DFT results

[r2SCAN+U] Ca1 Mn2 O8 Sr3 in P4mm, at 300 K: frequency at 50% cumulative lattice thermal conductivity for 100 nm grains = 93 cm-1, frequency at 90% cumulative lattice thermal conductivity for 100 nm grains = 408 cm-1
[r2SCAN+U+rVV10] Cl6 Cs1 Mn1 Tm1 in P312: site-projected moment m(Mn), neglecting 4f moments = 4.50 Bohr magnetons
[HSE06] Al2 Ga1 N3 in Immm, -2.4% uniaxial strain along [010], other dimensions held: calculated energy gap = 4.4 eV [lab value: Al2 Ga1 N3 (alloy, P63mc): band gap 4.87 eV (film, optical transmittance and reflectance)]
[HSE06] InGa3Sb3As in Pmm2, +1.5% uniaxial strain along [100], other dimensions held: calculated Eg^dir = 0.217 eV